Computed values

According to r2SCAN+rVV10, SrCa3Sb4S8F4 (P1) has a calculated band gap of 1.3 eV.
According to r2SCAN, PrB2O4Cl (P-1) (remark: 4f levels left out) has a calculated band gap of 5.7 eV.
At the r2SCAN+rVV10 level, Mg2(SO4)S (P2_1/c, #14) shows a calculated band gap of 3.9 eV.
According to HSE06, TaWRu4Rh2 (P4/mmm, #123) has a calculated band gap of 0.0 eV.
According to DD-r2SCANH with spin-orbit coupling, MgBe25Te26 (P3, #143) has a calculated band gap of 3.0 eV.
At the r2SCAN level, MgSc4N4 (I4/m) shows a calculated band gap of 0.0 eV.
According to HSE06, dolomite-type MgCdC2O6 (R-3, #148) has a calculated band gap of 5.7 eV.
According to HSE06, KGe3AsP2 (Pmc2_1, #26) has a calculated band gap of 1.6 eV.
At the HSE06 level, CoCrO4 (cobalt chromate) (I4_1md, #109) shows a calculated band gap of 0.0 eV.
According to HSE06, NaCu3Hf2O6 (C2/m, #12) has a calculated band gap of 3.7 eV.
At the HSE06 level, Ag4Sn3Se8 (R-3m) shows a calculated band gap of 0.0 eV.
According to HSE06, Ge2As2Te5 (P-3m1, #164) (uniaxial strain ε = +1% along [0001]) has a calculated band gap of 0.6 eV.
At the HSE06 level, Sr2VO(AsO4)2 (Cc) shows a calculated band gap of 3.2 eV.
At the HSE06 level, RuO2 (ruthenium dioxide) (P4_2/mnm, #136) (+3.38% shear deformation between [100] and [001]) shows a calculated band gap of 0.0 eV. Measurements on unstrained RuO2 (P42/mnm) find a band gap of 0 eV (a metal, no gap).
According to r2SCAN, HfTi5Ga6 (Immm, #71) has a calculated band gap of 0.0 eV.
At the HSE06 level, Na7NbO6 (R3, #146) shows a calculated band gap of 4.4 eV.